DFT results

CdSe [P6<sub>3</sub>/mmc] was studied in DFT (LDA), where its calculated electronic band gap equals 0.0 eV. In the lab, CdSe (wurtzite, P63mc) shows a band gap of 1.73 eV. C14H26CdN2O12 [P-1] was studied in r²SCAN+rVV10, where its elastic tensor component C<sub>44</sub> equals 24.2 GPa, its elastic tensor component C<sub>55</sub> equals 7.3 GPa, its elastic tensor component C<sub>66</sub> equals 4.7 GPa, its elastic tensor component C<sub>14</sub> equals -3.3 GPa, its elastic tensor component C<sub>15</sub> equals 1.7 GPa and its elastic tensor component C<sub>16</sub> equals 1.2 GPa. Within r²SCAN+rVV10, Ra2VS4 [P21/m] is found to have a calculated electronic band gap of 0.4 eV. Within hybrid DFT (HSE06), ordered GaSb<sub>0.5</sub>P<sub>0.5</sub>As [Imm2] (cell parameters taken from Ga<sub>2</sub>AlPAs<sub>2</sub>) is found to have a calculated electronic band gap of 0.0 eV. Within DFT (r2SCAN), AgAlGaZr [Pmmm] is found to have an Ag–Al nearest-neighbor distance of 2.87 Å and a Zr–Ga nearest-neighbor distance of 2.87 Å. N on Sb's site in IrSb2 [P21/c] (site 4e at 0.16 0.64 0.32, in the growth that favours it most) was studied in r²SCAN with HSE06 band edges (remark: further charges may be stable), where its formation energy (charge +2, Fermi level at VBM) equals 4.08 eV, its formation energy (charge +1, Fermi level at VBM) equals 4.23 eV, its formation energy (charge 0, Fermi level at VBM) equals 4.44 eV and its formation energy (charge -2, Fermi level at VBM) equals 5.74 eV. La2Pt3P [Fmmm] was studied in DFT (r2SCAN), where its number of 3p electrons per phosphorus atom in filled states equals 3.7 and its centroid of the occupied P 3p PDOS (E<sub>F</sub> = 0) equals -3.93 eV. Within hybrid DFT (HSE06), a F<sub>i</sub> center in amorphous zinc-tin-oxygen (20 at.% Zn, 20 at.% Sn and 60 at.% O) (arithmetic mean over sites) (remark: this method missed its lab check; a learned potential made the glass; only 3 of 6 sites gave a value) is found to have an unrelaxed charge transition level from E<sub>VBM</sub>, 0 → -1 in the 0 geometry of 2.50 eV and an E<sub>CBM</sub> − ε<sub>vert</sub>(0→-1) of 0.03 eV. Within r²SCAN+rVV10, CaFrI<sub>3</sub> [P6<sub>3</sub>/mmc] is found to have a Ca–I nearest-neighbor distance of 3.10 Å and a Fr–I nearest-neighbor distance of 4.20 Å. Within DFT (r2SCAN), AgAlCsF<sub>6</sub> [Pnma] is found to have a c-axis hole mass m<sub>h</sub>,c of 11 mₑ and a m<sub>h</sub>* along b of 14 mₑ. Within DFT (LDA), ordered Mg<sub>0.5</sub>Cd<sub>0.5</sub>O [R-3m] is found to have a volume of 11 A^3/atom. Within hybrid DFT (HSE06), a P<sub>Al</sub> center in amorphous aluminum-nitrogen (50 at.% Al and 50 at.% N) (arithmetic mean over sites) (remark: this method failed its lab check in oxides; a learned potential made the glass) is found to have an effective Hubbard correlation energy U of the defect in the +1 charge state of -0.87 eV. Within SCAN, MgSSe<sub>2</sub>Zn<sub>2</sub> [Cmc2<sub>1</sub>] (remark: doubtful: it includes the strain energy of another functional's geometry) is found to have a formation enthalpy of -1.1 eV per atom. Cl<sub>5</sub>K<sub>2</sub>OW [I4mm] (cell parameters taken from Rb<sub>2</sub>WOCl<sub>5</sub>) was studied in DFT (r2SCAN), where its calculated electronic band gap equals 0.0 eV. Within DFT (r2SCAN), ordered In<sub>0.25</sub>Ga<sub>0.75</sub> [P6<sub>3</sub>/mmc] is found to have a volume of 20 A^3/atom. Au<sub>7</sub>In<sub>2</sub>Sb<sub>2</sub>Zn [I4/mmm] was studied in DFT (r2SCAN), where its CIELAB lightness equals 92, its CIE a* equals -2, its b* coordinate in CIELAB colour space equals 8 and its C*<sub>ab</sub> equals 8. Within r²SCAN+SOC, CuRu<sub>2</sub>W [Ama2] is found to have a formation enthalpy of 0.1 eV per atom. Within DFT (r2SCAN), Cu3Rh3S8 [R-3m] is found to have a volume of 17 A^3/atom. Within rVV10, CrF<sub>2</sub> [P2<sub>1</sub>/c] is found to have a volume of 13 A^3/atom. Experimentally, it has a volume of 12.96 Å³/atom (diffraction). Within DFT (r2SCAN), B<sub>6</sub>RhSc<sub>2</sub> [Pbam] is found to have a calculated electronic band gap of 0.0 eV. Within r²SCAN+rVV10, AlLa<sub>2</sub>Se<sub>5</sub> [Pmc2<sub>1</sub>] is found to have a formation enthalpy of -1.8 eV per atom. Within r²SCAN+rVV10, O<sub>3</sub>RhTl<sub>3</sub> [P2<sub>1</sub>/m] is found to have a rhodium electric field gradient (V<sub>zz</sub>) of -5.20 ×10²¹ V/m² and a Rh quadrupolar asymmetry parameter η<sub>Q</sub> of 0.13. C<sub>2</sub>CoLa [P4/nmm] was studied in DFT (r2SCAN), where its reflectance R at λ = 589 nm equals 53.14 %, its refractive index at 589 nm equals 2.827, its Im(ñ) at 589 nm equals 3.080, its refractive index at 193 nm equals 1.974 and its Im(ñ) at 193 nm equals 1.551. Within r²SCAN+rVV10, AsCl<sub>6</sub>RbSr [P312] is found to have a calculated lowest direct bandgap of 3.89 eV. Holes in BaLaAuO3 [Cmcm] was studied in r²SCAN+SOC, where its thermoelectric power (TEP) at 900 K with doping of 1e+18 per cubic centimetre equals 800 μV/K, its thermoelectric power (TEP) at 900 K with doping of 1e+19 per cubic centimetre equals 602 μV/K, its thermoelectric power (TEP) at 900 K with doping of 1e+20 per cubic centimetre equals 404 μV/K and its thermoelectric power (TEP) at 900 K with doping of 1e+21 per cubic centimetre equals 206 μV/K. Within Boltzmann equation in r²SCAN, O<sub>5</sub>Sc<sub>2</sub>Si [C2/c] (temperature: 300) is found to have an orientation-averaged phonon thermal conductivity at 300 K from r²SCAN Boltzmann transport calculations of 11.64 W m-1 K-1, a κ<sub>lat</sub> along the lowest-conductivity axis (T = 300 K, r²SCAN) of 10.84 W m-1 K-1, a max-to-min anisotropy ratio of the phonon thermal conductivity at 300 K from r²SCAN BTE calculations of 1.18, an average relative linewidth ⟨Γ/ω⟩ at 300 K from the r2SCAN phonon Boltzmann equation of 1.05 % and a Wigner coherence term as a fraction of the total lattice thermal conductivity at 300 K (r2SCAN, Boltzmann transport) of 6.10 %. In experiments on O5Sc2Si (monoclinic C2/c), the thermal conductivity is 7.5 W/(m K) (single crystal, 303 K, undoped). La4SiPBr2 [P2/m] was studied in r²SCAN+rVV10, where its formation enthalpy equals -1.6 eV per atom. A Li<sub>Sr</sub> center in N<sub>8</sub>O<sub>6</sub>P<sub>6</sub>Sr<sub>3</sub> [P-3] (2d (1/3, 2/3, z) with z = 0.12) was studied in r²SCAN with HSE06 band edges (remark: further charges may be stable), where its ZPL (e⁻ capture at q = 0) equals 5.25 eV, its reorganization energy for electron capture by the q = 0 defect equals 1.22 eV, its peak emission energy E<sub>em</sub> for electron capture at charge 0 (if radiative) equals 4.03 eV and its spectral width of the emission at T = 300 K (e⁻ capture, initial q = 0) equals 0.78 eV. Fe<sub>2</sub>Pd<sub>9</sub>Sb [P4/mmm] was studied in DFT (r2SCAN), where its iron electric field gradient (V<sub>zz</sub>) equals -0.07 ×10²¹ V/m², its Fe quadrupolar asymmetry parameter η<sub>Q</sub> equals 0.00, its antimony electric field gradient (V<sub>zz</sub>) equals 1.69 ×10²¹ V/m², its Sb quadrupolar asymmetry parameter η<sub>Q</sub> equals 0.00, its abs(C<sub>Q</sub>) for Sb equals 22.2 MHz and its highest zero-field quadrupole resonance frequency of the Sb nuclei equals 6.66 MHz. CuFeHf<sub>2</sub> [Fm-3m] was studied in DFT-PBEsol, where its net magnetization equals 0.1 μ_B/atom. Au<sub>6</sub>Pd<sub>5</sub>Zn [Cmmm] was studied in DFT (r2SCAN), where its ρλ figure of merit along the worst transport axis equals 15.2 ×10⁻¹⁶ Ω m². Within DFT (r2SCAN), CaCu<sub>2</sub>S<sub>4</sub>Si [I-42m] is found to have a hole–LO-phonon Fröhlich coupling α<sub>h</sub> of 1.21, a binding energy of the hole polaron of 41 meV, an effective mass of the hole polaron of 1.1 mₑ and a mean energy of the longitudinal polar phonons of 33 meV.